{"compound": "Hf2SnSiO8", "space_group": "I-4m2", "method": "MACE-MPA-0+D3(BJ) (machine-learned potential)", "θ_D from elastic constants [K]": 413.7}
{"compound": "ZrWC", "space_group": "P3m1", "method": "DFT (PBEsol)", "θ_D from elastic constants [K]": 340.6}
{"compound": "InGaBP₃", "space_group": "Imm2", "method": "PET-OMat-S (machine-learned potential)", "θ_D from elastic constants [K]": 424.5}
{"compound": "TiAlN₂", "space_group": "P-4m2", "method": "DFT (PBE)", "θ_D from elastic constants [K]": 697.4}
{"compound": "Sn₂Sc₂Te₅", "space_group": "Cm", "method": "PET-MAD-S 1.6 (machine-learned potential)", "θ_D from elastic constants [K]": 212.2}
{"compound": "GeSi₅", "space_group": "I-4m2", "method": "DFT (PBEsol)", "θ_D from elastic constants [K]": 551.1}
{"compound": "BaGe₂", "space_group": "P-3m1", "method": "DFT (PBEsol)", "θ_D from elastic constants [K]": 253.1}
{"compound": "InCu2Sn", "space_group": "P-6m2", "method": "DFT (PBEsol)", "θ_D from elastic constants [K]": 256.4}
{"compound": "AlB2-type YB₂", "space_group": "P6/mmm", "method": "DFT (PBEsol)", "θ_D from elastic constants [K]": 800.6}
{"compound": "HfNbCSi", "space_group": "P4/mmm", "method": "DFT (PBEsol)", "θ_D from elastic constants [K]": 468.8}
{"compound": "TiCuCoAl", "space_group": "P4mm", "method": "DFT (PBEsol)", "θ_D from elastic constants [K]": 474.3}
{"compound": "Rb4I3F", "space_group": "Pm-3m", "method": "PET-OMAD-S (machine-learned potential)", "θ_D from elastic constants [K]": 127.2}
{"compound": "B2 YAu", "space_group": "Pm-3m", "method": "PET-OMAD-S (machine-learned potential)", "θ_D from elastic constants [K]": 213.3}
{"compound": "PbGeSi6C6Sn2", "space_group": "Pm", "method": "PET-OMAD-S (machine-learned potential)", "θ_D from elastic constants [K]": 401.3}
{"compound": "CsAu₃S₂", "space_group": "P-3m1", "method": "DFT (PBEsol)", "θ_D from elastic constants [K]": 92.35}
{"compound": "NbRh", "space_group": "P4/mmm", "method": "DFT (PBEsol)", "θ_D from elastic constants [K]": 392.2}
{"compound": "RuCuAl", "space_group": "I4mm", "method": "DFT (PBEsol)", "θ_D from elastic constants [K]": 407.3}
{"compound": "AgMo3", "space_group": "P4/mmm", "method": "DFT (PBE)", "θ_D from elastic constants [K]": 320.9}
{"compound": "InGa₃P₄", "space_group": "P-4m2", "method": "DFT (PBEsol)", "θ_D from elastic constants [K]": 388.2}
{"compound": "AgAl₃", "space_group": "I4/mmm", "method": "DFT (PBEsol)", "θ_D from elastic constants [K]": 307.1}
{"compound": "hexagonal diamond Si", "method": "DFT (PBEsol)", "θ_D from elastic constants [K]": 620.1, "measured": "Si (Fd-3m): Debye temperature = 640 K (bulk value)"}
{"compound": "ScGaAl₂N₄", "space_group": "P4mm", "method": "DFT (PBEsol)", "θ_D from elastic constants [K]": 920.8}
{"compound": "fluorite-type LuH₂", "method": "r2SCAN meta-GGA", "θ_D from elastic constants [K]": 410.1, "measured": "Debye temperature = 361 K"}
{"compound": "Ga₂AsP", "space_group": "P-4m2", "system": "3:3 superlattice", "method": "PET-OMat-S+D3(BJ) (machine-learned potential)", "θ_D from elastic constants [K]": 361.2}
{"compound": "SrCdGe", "space_group": "P-6m2", "method": "DFT (PBEsol)", "θ_D from elastic constants [K]": 240.8}
{"compound": "MgCaO₂", "space_group": "R-3m", "method": "DFT (PBEsol)", "θ_D from elastic constants [K]": 728.9}
{"compound": "Al", "space_group": "I4/mmm", "method": "DFT (PBEsol)", "θ_D from elastic constants [K]": 448.5, "measured": "Al (fcc, Fm-3m): Debye temperature = 428 K"}
{"compound": "Rb2O6IBr", "space_group": "R3m", "method": "PET-OMAD-S (machine-learned potential)", "θ_D from elastic constants [K]": 225.1}
{"compound": "rutile GeO₂", "system": "at 3 GPa", "method": "DFT (PBEsol)", "θ_D from elastic constants [K]": 728.7, "measured": "GeO2 (tetragonal, P42/mnm) at ambient pressure: Debye temperature = 870 K"}
{"compound": "Ca2Pd2Mg", "space_group": "Immm", "method": "DFT (PBEsol)", "θ_D from elastic constants [K]": 279.6}
{"compound": "hcp Hf", "system": "at 1.5 GPa", "method": "DFT (PBEsol)", "θ_D from elastic constants [K]": 241.5, "measured": "Hf (P63/mmc) at ambient pressure: Debye temperature = 252 K (compiled low-temperature limit)"}
{"compound": "KNa₃F₄", "space_group": "Pm-3m", "method": "DFT (PBEsol)", "θ_D from elastic constants [K]": 419.7}